First-principles data

- NaCdInCl6 in P-31c: r²SCAN+rVV10 mean Bader charge on sodium atoms 0.89 e, mean Bader charge on cadmium atoms 1.23 e, mean Bader charge on indium atoms 1.76 e, mean Bader charge on chlorine atoms -0.65 e
- LaSe2 in P21/c: r²SCAN+rVV10 average volume per atom 26.0 Å3/atom
- AgY$_{4}$C$_{2}$ in No. 63: r²SCAN energy above the hull (EAH) 76 meV/atom, cohesive energy per atom 5.27 eV atom⁻¹, density 5.46 g/cm3
- C$_{12}$H$_{11}$NO$_{4}$ in No. 2: r²SCAN with spin–orbit coupling hole-band spin splitting 0.00 meV, valence-band linear Rashba/Dresselhaus spin-splitting coefficient 0.00 eV Å, energy separation of the spin-split conduction bands 0.00 meV, conduction band spin splitting parameter α$_{c}$ 0.00 eV Å
- Cu$_{2}$P$_{3}$O$_{9}$ in No. 12: r²SCAN+U transport spin polarisation -100 %
- AuCuCs$_{2}$Cl$_{6}$ in No. 139: GGA-PBEsol single-crystal elastic constant C33 33.28 GPa, single-crystal elastic constant C44 8.51 GPa, Hill-averaged Poisson ratio 0.278, polycrystalline P-wave velocity 2.633 km/s, S-wave velocity of the polycrystalline material 1.460 km/s, elastic Debye temperature θ$_{D}$ 161.6 K
- chalcopyrite copper indium telluride, [001] axis strained uniaxially by -0.75%: r²SCAN0 calculated smallest direct gap 1.863 eV; vs observed: unstrained CuInTe2 (I-42d): band gap 1.06 eV
- Ag$_{2}$Mg$_{3}$La in No. 191: r²SCAN ħω_p 4.65 eV, √⟨v_F²⟩ 5.37 ×10⁵ m/s, figure of merit ρ$_{0λ}$ 13.1 ×10⁻¹⁶ Ω m², minimum plasma frequency 3.94 eV, ħω_p (max) 5.81 eV, resistivity scaling figure of merit ρλ for the best axis 9.05 ×10⁻¹⁶ Ω m²
- C4H4I2ZnN2 in C2/c: r²SCAN+D3(BJ) calculated bandgap energy 1.89 eV
- Fe5Co2 in C2/m: r²SCAN elastic constant C$_{44}$ 72.5 GPa, elastic constant C$_{55}$ 95.7 GPa, elastic constant C$_{66}$ 114 GPa, elastic constant C$_{15}$ 39.9 GPa, elastic constant C$_{25}$ -33.3 GPa, elastic constant C$_{35}$ -2.2 GPa
- PtIr$_{2}$Ca$_{2}$ in No. 71: r²SCAN ħω_p 5.81 eV, √⟨v_F²⟩ 8.45 ×10⁵ m/s, figure of merit ρ$_{0λ}$ 12.8 ×10⁻¹⁶ Ω m², minimum plasma frequency 1.53 eV, ħω_p (max) 7.92 eV, resistivity scaling figure of merit ρλ for the best axis 7.01 ×10⁻¹⁶ Ω m²
- SnZnTi$_{6}$ in No. 200, at the lattice parameters of Ti$_{6}$ZnGa: GGA-PBEsol EPC constant λ 0.544, conduction-electron mean free path at 300 K 2.340 nm
- HfCu$_{3}$Cs$_{2}$F$_{12}$ in No. 166: r²SCAN (remark: without LO-TO splitting) highest Γ-point phonon frequency 590 cm-1
- γ-NaAsSe2 in Pc: r²SCAN+rVV10 ratio of bulk modulus to shear modulus 2.16, P-wave velocity V$_{P}$ 2.87 km/s, transverse speed of sound 1.54 km/s, Debye velocity 1.72 km/s, θ$_{D}$ 174 K, minimum phonon thermal conductivity 0.38 W m⁻¹ K⁻¹
- Sn$_{6}$SiGe$_{5}$ in No. 8: GGA-PBEsol (remark: doubtful: it relaxed to a cell whose proportions differ from the given one's by over 8%) Voigt–Reuss–Hill shear modulus 31.10 GPa, Hill-averaged Young's modulus 78.20 GPa, largest normal-mode wavenumber at the simulation cell's Brillouin-zone center 361.0 cm-1, alloy formation enthalpy from the Imm2 parent compounds SnGe and SnSi -0.798 meV/atom, Hill-averaged Poisson ratio 0.257, Vickers hardness H$_{V}$ from an empirical formula 4.695 GPa
- magnesium germanium nitride in No. 166, [1$\bar{1}$00] axis strained uniaxially by +0.5%: r²SCAN calculated smallest direct gap 3.498 eV; vs observed: MgGeN2 (Pna21): band gap 4.28 eV (film, optical transmittance)
- SiO$_{2}$–Na$_{2}$O glass (81.5 mol% SiO$_{2}$, 18.5 mol% Na$_{2}$O): r²SCAN+rVV10 (remark: a learned potential made the glass) optical dielectric constant 2.21, static dielectric constant (electronic + ionic) 5.23
- glassy Mo–Ni (50 at.% Mo and 50 at.% Ni): r²SCAN (remark: a learned potential made the glass; some cells are partly ordered; this method failed its lab check) combined electronic and vibrational thermal conductivity at 600 K 13.8 W m⁻¹ K⁻¹
- NpFe2 in Fd-3m: GGA-PBEsol calculated bandgap energy 0.00 eV
- La4YCu5 in P4/mmm, (110) surface, 10.0 Å film: PET-OMat-S (machine-learned potential) specific surface energy 0.64 J/m2
- MnTlAsI$_{6}$ in No. 149: r²SCAN+U+rVV10 shifted to the HSE06 gap refractive index n (λ → ∞) 2.54, clamped-ion dielectric permittivity ε(∞) 6.47, real part of the complex refractive index at 589 nm 2.88, long-wavelength birefringence 0.024, optical anisotropy Δn (589 nm) 0.052, E$_{onset}$ (direct absorption, α = 1/μm) 2.57 eV
- Pd$_{5}$ScSi in No. 123, neutral point defect $\mathrm{Vac_{Pd}}$ (12-fold site), 28-atom cell, chemical potentials of the pure elements: N12 (remark: doubtful: it includes the strain energy of another functional's geometry) formation energy E$_{f}$ 2.34 eV
- Ag3ZnSn in P21/m: r²SCAN formation enthalpy 0.04 eV atom⁻¹
- hafnium carbodiimide in No. 224: r²SCAN, without spin-orbit coupling, over all directions electron effective mass m* 0.66 m₀